According to rev-vdW-DF2, silver tin fluoride (AgSnF7) (space group P-1) has a density of 4.52 g/cm³ and an energy above competing phases of 35 meV/atom. According to PET-OMat-S+D3(BJ) (machine-learned potential), a sheet of HfSn3S4Se4 (space group Pm) (2 layers thick) has a cleavage energy of 0.4 J/m². According to optB88-vdW, strontium fluoride (SrF2) (space group Fm-3m) (in the unit cell of HgF2) (remark: doubtful) has a hole mass (harmonic mean over directions) of 2.032 m_e. At the DFT (PBEsol) level, antifluorite Rb2Te (space group Fm-3m) shows a mean electron mass of 0.29 electron masses. According to r²SCAN+rVV10, silver scandium sulfide (AgScS2) (space group P6_3mc) has a static permittivity of 23. At the DFT (PBEsol) level, Ti2Ga intermetallic (space group P6_3/mmc) shows a volume of 16 Å³ per atom. Experimentally, it has a volume of 16.15 Å³/atom (diffraction). According to PBEsol+DMFT at 600 K with no U on the anions, iron titanium oxide (FeTi2O6) (space group P4_2/mnm) (double counting: following, kelvin: 600) has a magnetic ions' share of the states at the poorer edge of the gap by DMFT, taken as 0 if there is no gap or a wide band sets it of 41 %. At the DFT (r2SCAN) level, Y3Ir intermetallic (space group Pnma) shows an energy of formation of -0.6 eV per atom. According to PET-OMAD-S (machine-learned potential), 2H-SiC (at p = 6 GPa) has a shear modulus (Hill average) of 190.1 GPa, a Young's modulus (Hill average) of 450.8 GPa, an elastic constant C11 of 521.5 GPa, an elastic constant C12 of 138.3 GPa, an elastic constant C13 of 59.00 GPa and an elastic constant C33 of 595.6 GPa. As measured, SiC (α, P63mc) at ambient pressure has a shear modulus of 191 GPa (polycrystal, dynamic resonance) and a Young's modulus of 483 GPa (single crystal, whisker, vendor data). At the DFT (r2SCAN) level, platinum silver arsenide (Pt5AgAs) (space group P4/mmm) shows a density of 16.98 g/cm³, an energy above competing phases of 46 meV/atom, a cohesive energy of 4.99 eV/atom and a states at Fermi level of 0.64 per eV per atom. At the DFT-LDA level, Si (at p = 1.5 GPa) shows a mean electronic relative permittivity of 13.30, a long-wavelength refractive index (mean over directions) of 3.647 and a birefringence (extraordinary less ordinary index) of 0.000. In the lab, Si (Fd-3m) at ambient pressure shows an electronic permittivity of 11.8 (298 K). In the lab, Si (diamond cubic, Fd-3m) at ambient pressure shows a refractive index of 3.4819 (at 1500 nm, 294 K, Fourier-transform interference refractometry). At the DFT (r2SCAN) level, LiMoO2 (space group P21/m) shows a density of 6.12 g/cm³, a cohesive energy of 5.31 eV/atom and a states at Fermi level of 0.11 per eV per atom.